| Crystal | Symmetry | System | Functional | V/N [Å³ per atom] | experiment |
|---|---|---|---|---|---|
| triclinic CdMgZn₃O₅ | P1 | under uniaxial strain of -1.2% in the [010] direction | PBEsol | 12.6 | - |
| rhombohedral FeAlF₆ | R3̄ | - | r2SCAN+U | 11.6 | - |
| orthorhombic Zr₂TiCo₃ | Imma | - | r2SCAN | 15.5 | - |
| monoclinic CuPSe₂ | C2/c | - | r2SCAN+rVV10 | 21.5 | - |
| CdBiSb | P1 | - | r2SCAN+rVV10 | 29.0 | - |
| cubic CaLaPb₆ | Fm3̄m | - | PET-OMAD-S (machine-learned potential) | 29.3 | - |
| orthorhombic Zr₆MoCo₅ | Cmmm | - | r2SCAN | 16.8 | - |
| D1a WNi₄ | - | - | PET-OMAD-S (machine-learned potential) | 11.3 | volume 11.67 Å³/atom (diffraction) |
| orthorhombic ordered Hf₂In₀.₅Al₀.₅ | Cmmm | - | PBEsol | 20.6 | - |
| tetragonal ZnGa₅Ge₂N₈ | P4̄2m | - | r2SCAN | 11.6 | - |
| rhombohedral Ho₂Fe₃Al | R3̄m | - | r2SCAN | 17.0 | - |
| rhombohedral Ga₂Al₂BP₅ | R3m | - | PET-OMAD-S (machine-learned potential) | 18.5 | - |
| orthorhombic BaAu₂SnTe₄ | I222 | - | WC | 32.8 | - |
| orthorhombic Sn₂Sb₂O₅ | Cmce | - | r2SCAN+rVV10 | 18.2 | - |
| monoclinic Li₂In₂GeSe₆ | Cc | - | vdW-DF2 | 29.0 | volume 25.68 Å³/atom (296 K, diffraction) |
| trigonal K₃MgNi₂F₉ | P3̄m1 | - | r2SCAN+U | 12.8 | - |
| B8 AlAs | - | - | PBEsol | 18.1 | AlAs (F-43m): volume 22.67 Å³/atom (diffraction) |
| trigonal LiSrAlSb₂ | P3m1 | - | r2SCAN+rVV10 | 27.8 | - |
| tetragonal K₂AgF₅ | P4/mmm | - | PBEsol | 17.9 | - |
| tetragonal SrSnSb₂ | I4̄2d | - | r2SCAN | 37.6 | - |
| hexagonal Ni₃ZnGaGe | P6̄m2 | - | r2SCAN | 13.8 | - |
| Ag2CdGeSe2Te2 | C2 | +0.5% uniaxial strain along [010] | BLYP | 32.5 | - |
| MgZr4Co2In4 | P2/m | - | r2SCAN | 20.3 | - |
| NbCoRuAl | F-43m | - | r2SCAN | 14.0 | - |